{"compound": "Nb3WMo4", "space_group": "P4/mmm, tetragonal", "method": "r2SCAN", "energy above the hull (EAH) [meV per atom]": 1, "atomization energy per atom [eV atom⁻¹]": 6.34, "Fermi-level density of states [per eV per atom]": 0.52, "Sommerfeld parameter γ from the bare DOS at EF [mJ/(mol K²)]": 9.84, "density [g cm⁻³]": 10.7, "formation energy with SOC [eV atom⁻¹]": -0.118}
{"compound": "Sc3NiIn5", "space_group": "P-62m, hexagonal", "method": "r2SCAN", "energy above the hull (EAH) [meV per atom]": 40, "atomization energy per atom [eV atom⁻¹]": 3.66, "Fermi-level density of states [per eV per atom]": 0.36, "Sommerfeld parameter γ from the bare DOS at EF [mJ/(mol K²)]": 7.56, "density [g cm⁻³]": 6.69}
{"compound": "SrAgSi2", "space_group": "Cmcm, orthorhombic", "method": "r2SCAN", "energy above the hull (EAH) [meV per atom]": 45, "atomization energy per atom [eV atom⁻¹]": 3.85, "Fermi-level density of states [per eV per atom]": 0.24, "Sommerfeld parameter γ from the bare DOS at EF [mJ/(mol K²)]": 2.28, "density [g cm⁻³]": 4.93}
{"compound": "Ca2Ta2O7", "space_group": "C2/m", "method": "r2SCAN", "CV,m at 50 K [J/(mol K)]": 38, "CV,m at 100 K [J/(mol K)]": 97, "CV,m at 200 K [J/(mol K)]": 172, "CV,m at 298 K [J/(mol K)]": 210, "CV,m at 600 K [J/(mol K)]": 253, "CV,m at 1000 K [J/(mol K)]": 266}
{"compound": "TaW2Se4S2", "space_group": "R3m", "method": "r²SCAN+rVV10", "energy above the hull (EAH) [meV per atom]": 8, "atomization energy per atom [eV atom⁻¹]": 5.49, "Fermi-level density of states [per eV per atom]": 0.26, "Sommerfeld parameter γ from the bare DOS at EF [mJ/(mol K²)]": 5.49, "density [g cm⁻³]": 8.47, "formation energy with SOC [eV atom⁻¹]": -0.799}
{"compound": "hexagonal gallium nitride (GaN)", "method": "r2SCAN", "αV/3 (300 K) [10⁻⁶/K]": 3.564, "linear thermal expansion coefficient perpendicular to the c axis at room temperature [10⁻⁶/K]": 3.594, "linear thermal expansivity along c at room temperature [10⁻⁶/K]": 3.503, "mean Gruneisen parameter ⟨γ⟩ (300 K)": 0.825, "constant-pressure heat capacity at room temperature [J/(mol K)]": 35.12, "absolute entropy at 298.15 K [J/(mol K)]": 32.04, "measured": "linear thermal expansion coefficient = 5.6 10⁻⁶/K (single crystal, substrate), linear thermal expansion coefficient = 5.6 10⁻⁶/K (hexagonal, in the basal plane, average over temperature), linear thermal expansion coefficient = 3.17 10⁻⁶/K (along c, 300 K), heat capacity = 36 J/(mol K), standard entropy = 36.4 J/(mol K) (at 298 K, by low-temperature heat-capacity calorimetry)"}
{"compound": "SrPO3F (strontium monofluorophosphate)", "space_group": "P2_1/c, monoclinic", "method": "r2SCAN", "S_vib(50 K) [J/(mol K)]": 10.2, "S_vib(100 K) [J/(mol K)]": 37.2, "S_vib(200 K) [J/(mol K)]": 86.4, "S_vib(298 K) [J/(mol K)]": 124.8, "S_vib(600 K) [J/(mol K)]": 208.2, "S_vib(1000 K) [J/(mol K)]": 278.4}
{"compound": "ScRhAu2", "space_group": "I4/mmm, tetragonal", "system": "(100) surface, 3.9 Å thick film", "method": "PBEsol+DMFT", "electronic heat capacity coefficient [mJ/(mol K²)]": 4.024}
{"compound": "Fr3Pb4F12", "space_group": "Im-3m, cubic", "method": "r2SCAN", "energy above the hull (EAH) [meV per atom]": 45, "Fermi-level density of states [per eV per atom]": 0.15, "Sommerfeld parameter γ from the bare DOS at EF [mJ/(mol K²)]": 6.8, "density [g cm⁻³]": 6.61, "formation energy with SOC [eV atom⁻¹]": -2.513}
{"compound": "YFeAl", "space_group": "Imma, orthorhombic", "method": "r2SCAN", "energy above the hull (EAH) [meV per atom]": 50, "atomization energy per atom [eV atom⁻¹]": 4.40, "Fermi-level density of states [per eV per atom]": 0.55, "Sommerfeld parameter γ from the bare DOS at EF [mJ/(mol K²)]": 3.87, "density [g cm⁻³]": 5.09}
{"compound": "Y2PdAl8", "space_group": "P4/mmm, tetragonal", "method": "r2SCAN", "energy above the hull (EAH) [meV per atom]": 33, "atomization energy per atom [eV atom⁻¹]": 4.25, "Fermi-level density of states [per eV per atom]": 0.26, "Sommerfeld parameter γ from the bare DOS at EF [mJ/(mol K²)]": 6.8, "density [g cm⁻³]": 4.07}
{"compound": "CuAu3Al", "space_group": "Cmcm, orthorhombic", "method": "r2SCAN", "energy above the hull (EAH) [meV per atom]": 0.0, "atomization energy per atom [eV atom⁻¹]": 3.78, "Fermi-level density of states [per eV per atom]": 0.26, "Sommerfeld parameter γ from the bare DOS at EF [mJ/(mol K²)]": 3.10, "density [g cm⁻³]": 14.48, "formation energy with SOC [eV atom⁻¹]": -0.237}
{"compound": "Pd2RhAl3", "space_group": "P-3m1, trigonal", "method": "PET-OMAD-S (machine-learned potential)", "αV/3 (300 K) [10⁻⁶/K]": 13.39, "mean Gruneisen parameter ⟨γ⟩ (300 K)": 2.427, "constant-pressure heat capacity at room temperature [J/(mol K)]": 141.66, "absolute entropy at 298.15 K [J/(mol K)]": 187.26}
{"compound": "Sc2C (discandium carbide)", "space_group": "P-31m, trigonal", "method": "r2SCAN", "energy above the hull (EAH) [meV per atom]": 112, "atomization energy per atom [eV atom⁻¹]": 5.69, "Fermi-level density of states [per eV per atom]": 0.62, "Sommerfeld parameter γ from the bare DOS at EF [mJ/(mol K²)]": 4.35, "density [g cm⁻³]": 3.36}
{"compound": "BaCaLa2Te4", "space_group": "P2/m, monoclinic", "method": "r²SCAN+rVV10", "energy above the hull (EAH) [meV per atom]": 60, "atomization energy per atom [eV atom⁻¹]": 4.74, "Fermi-level density of states [per eV per atom]": 0.51, "Sommerfeld parameter γ from the bare DOS at EF [mJ/(mol K²)]": 9.52, "density [g cm⁻³]": 5.67, "formation energy with SOC [eV atom⁻¹]": -1.864}
{"compound": "Ca3Co4Ga2", "space_group": "C2/m", "system": "(001) surface, 7.7 Å film", "method": "PBEsol+DMFT", "electronic heat capacity coefficient [mJ/(mol K²)]": 170.01}